omega-phase Ti, at 12 GPa / PBE / volume 15.6 A^3/atom; vs experimental value: Ti (P63/mmc) at ambient pressure: volume = 17.66 Å³/atom (diffraction)